Calculated properties

Sr4Pd3Ge in Pmm2 / r²SCAN / energy above the convex hull 43 meV atom⁻¹ / cohesive energy per atom 3.54 eV/atom / density of states at the Fermi level 0.47 per eV per atom / unrenormalised electronic heat capacity coefficient 8.88 mJ/(mol K²) / volumetric mass density 5.43 g/cc
Ag2ZnSnS3 in P21 / PET-MAD, harmonic, on a structure that the potential relaxed and DFT didn't / first phononic band gap edge ratio from a machine-learned interatomic potential (upper/lower, 1 when there is no gap) 1.37 / MLIP zero-point energy E_ZPE 29.7 meV atom⁻¹ / vibrational contribution to the entropy at T = 298 K (ML potential) 272.3 J/(mol K)
glassy Zn₀.₇₇Ge₀.₁₃Si₀.₁O₁.₂₃ / r²SCAN+rVV10 (remark: a learned potential made the glass) / S_vib(300 K) 2.59 k_B per atom / zero-point vibrational energy 67.3 meV atom⁻¹
Cu3SbSe4 in Pmn21 / r²SCAN / energy above the convex hull 10 meV atom⁻¹ / cohesive energy per atom 3.26 eV/atom / density of states at the Fermi level 0.25 per eV per atom / unrenormalised electronic heat capacity coefficient 4.64 mJ/(mol K²) / volumetric mass density 5.77 g/cc / formation energy E_f calculated with spin–orbit coupling (SOC) -0.220 eV/atom; vs lab value: Cu3SbSe4 (I-42m): density = 6 g/cm³ (298 K, pycnometric), formation enthalpy = -178.6 kJ/mol, or -0.2314 eV/atom (powder, 298 K, EMF)
zinc-blende magnesium selenide (MgSe), at 0.5 GPa / GGA-PBEsol / mean linear expansion coefficient α at 300 K 3.786 ppm/°C / mode-averaged Grüneisen parameter at T = 300 K 0.388 / molar heat capacity at constant pressure and 300 K 45.92 J/(mol K) / entropy S at T = 298.15 K 66.18 J/(mol K); vs lab value: MgSe (rock salt, Fm-3m) at ambient pressure: heat capacity = 47.98 J/(mol K) (298 K), standard entropy = 62.76 J/(mol K) (298 K)
DyAl₃ in R3̄m, No. 166 / r²SCAN / vibrational entropy at 50 K 7.2 J/(mol K) / vibrational entropy at 100 K 30.0 J/(mol K) / vibrational entropy at 200 K 76.4 J/(mol K) / vibrational entropy at 298 K 111.2 J/(mol K) / vibrational entropy at 600 K 177.6 J/(mol K) / vibrational entropy at 1000 K 227.6 J/(mol K)
Ba₃Au₈Bi₃ in C2/m, No. 12 / r²SCAN+rVV10 / energy above the convex hull 66 meV atom⁻¹ / cohesive energy per atom 3.73 eV/atom / density of states at the Fermi level 0.34 per eV per atom / unrenormalised electronic heat capacity coefficient 11.1 mJ/(mol K²) / volumetric mass density 11.93 g/cc / formation energy E_f calculated with spin–orbit coupling (SOC) -0.506 eV/atom
Sr₂Ag₉In₃ in Cmcm, No. 63 / r²SCAN / energy above the convex hull 16 meV atom⁻¹ / cohesive energy per atom 2.84 eV/atom / density of states at the Fermi level 0.32 per eV per atom / unrenormalised electronic heat capacity coefficient 10.6 mJ/(mol K²) / volumetric mass density 8.14 g/cc
Sm3MnAlS7 in P63 / r²SCAN / constant-volume heat capacity (Cv, 50 K) 72 J/(mol K) / constant-volume heat capacity (Cv, 100 K) 163 J/(mol K) / constant-volume heat capacity (Cv, 200 K) 245 J/(mol K) / constant-volume heat capacity (Cv, 298 K) 271 J/(mol K) / constant-volume heat capacity (Cv, 600 K) 292 J/(mol K) / constant-volume heat capacity (Cv, 1000 K) 296 J/(mol K)
Ni₁₂Cu₂Si₇ in P6̄, No. 174 / r²SCAN / energy above the convex hull 26 meV atom⁻¹ / cohesive energy per atom 5.03 eV/atom / density of states at the Fermi level 0.33 per eV per atom / unrenormalised electronic heat capacity coefficient 16.2 mJ/(mol K²) / volumetric mass density 7.43 g/cc
LaNi₂P₂ in I4/mmm, No. 139 / first-order quasi-harmonic phonons in HSE06 (with r²SCAN's k-mesh correction) / coefficient of linear thermal expansion α_L at 300 K, averaged over directions (HSE06 hybrid functional) 13.7 ppm/°C / HSE06 average coefficient of linear thermal expansion between 300 and 1000 K 14.5 ppm/°C / HSE06-calculated mean Grüneisen constant at 300 K 2.229 / thermal pressure coefficient γ_V at 300 K calculated with HSE06 5.64 MPa/K / K_R (300 K, HSE06) 131.7 GPa / heat capacity at constant pressure at 300 K by HSE06 119.0 J/(mol K)
Sr₂Pt₄Zn₅ in Fmmm, No. 69 / r²SCAN / energy above the convex hull 49 meV atom⁻¹ / cohesive energy per atom 3.74 eV/atom / density of states at the Fermi level 0.22 per eV per atom / unrenormalised electronic heat capacity coefficient 5.6 mJ/(mol K²) / volumetric mass density 9.95 g/cc / formation energy E_f calculated with spin–orbit coupling (SOC) -0.644 eV/atom
Cs₂LiNbS₄ in P1̄, No. 2 / r²SCAN+rVV10 / constant-volume heat capacity (Cv, 50 K) 79.2 J/(mol K) / constant-volume heat capacity (Cv, 100 K) 124.0 J/(mol K) / constant-volume heat capacity (Cv, 200 K) 164.8 J/(mol K) / constant-volume heat capacity (Cv, 298 K) 181.6 J/(mol K) / constant-volume heat capacity (Cv, 600 K) 194.4 J/(mol K) / constant-volume heat capacity (Cv, 1000 K) 197.6 J/(mol K)
C15b AuBe₅ / r²SCAN / constant-volume heat capacity (Cv, 50 K) 15.0 J/(mol K) / constant-volume heat capacity (Cv, 100 K) 35.4 J/(mol K) / constant-volume heat capacity (Cv, 200 K) 80.4 J/(mol K) / constant-volume heat capacity (Cv, 298 K) 108.0 J/(mol K) / constant-volume heat capacity (Cv, 600 K) 136.8 J/(mol K) / constant-volume heat capacity (Cv, 1000 K) 144.6 J/(mol K)
PtNiB₂ in Pmn2₁, No. 31 / PBEsol+DMFT / linear specific heat coefficient γ 3.200 mJ/(mol K²)
Nb₇B₆C₃ in Cmmm, No. 65 / r²SCAN / heat capacity per unit mass at 300 K 0.379 J/g·K / electronic contribution to the heat capacity 2 J/(mol K)
glassy Si₀.₃₈Al₀.₃₇Ca₀.₂₅O₁.₅₆₅ / r²SCAN+rVV10 (remark: a learned potential made the glass) / S_vib(300 K) 1.89 k_B per atom / zero-point vibrational energy 90.3 meV atom⁻¹
Ba₂MgAu₄Zn₃ in P4̄m2, No. 115 / r²SCAN / energy above the convex hull 33 meV atom⁻¹ / cohesive energy per atom 2.95 eV/atom / density of states at the Fermi level 0.44 per eV per atom / unrenormalised electronic heat capacity coefficient 10.5 mJ/(mol K²) / volumetric mass density 9.15 g/cc / formation energy E_f calculated with spin–orbit coupling (SOC) -0.565 eV/atom
VFe6Ge in P4/mmm / r²SCAN / energy above the convex hull 48 meV atom⁻¹ / cohesive energy per atom 4.64 eV/atom / density of states at the Fermi level 0.78 per eV per atom / unrenormalised electronic heat capacity coefficient 14.80 mJ/(mol K²) / volumetric mass density 7.92 g/cc
CdSnAsSb in I2₁2₁2₁, No. 24 / r²SCAN / lowest Γ-point phonon frequency excluding acoustic modes (imaginary reported as negative) 37.33 1/cm / mean linear expansion coefficient α at 300 K 5.413 ppm/°C / mode-averaged Grüneisen parameter at T = 300 K 0.619 / molar heat capacity at constant pressure and 300 K 96.44 J/(mol K) / entropy S at T = 298.15 K 169.96 J/(mol K)
CrO(PO₄) in Pnma, No. 62 / r²SCAN+U / vibrational entropy at 50 K 7.7 J/(mol K) / vibrational entropy at 100 K 27.3 J/(mol K) / vibrational entropy at 200 K 70.7 J/(mol K) / vibrational entropy at 298 K 109.9 J/(mol K) / vibrational entropy at 600 K 202.3 J/(mol K) / vibrational entropy at 1000 K 283.5 J/(mol K)
sodium disilicate (Na₂Si₂O₅) in P2₁, No. 4 / r²SCAN, harmonic, at constant volume / harmonic vibrational heat capacity at 298 K calculated with r2SCAN 153.0 J/(mol K); vs lab value: Na2Si2O5 (amorphous): heat capacity = 37.61 cal/(mol K) (298.15 K, glass, analysed composition 1.0061Na2O-1.9937SiO2)
SrRu₂SiP in I4mm, No. 107 / PBEsol+DMFT / linear specific heat coefficient γ 5.410 mJ/(mol K²)
TiCu₂ in Cmcm, No. 63 / r²SCAN / constant-volume heat capacity (Cv, 50 K) 15.9 J/(mol K) / constant-volume heat capacity (Cv, 100 K) 43.8 J/(mol K) / constant-volume heat capacity (Cv, 200 K) 64.2 J/(mol K) / constant-volume heat capacity (Cv, 298 K) 69.6 J/(mol K) / constant-volume heat capacity (Cv, 600 K) 73.5 J/(mol K) / constant-volume heat capacity (Cv, 1000 K) 74.4 J/(mol K)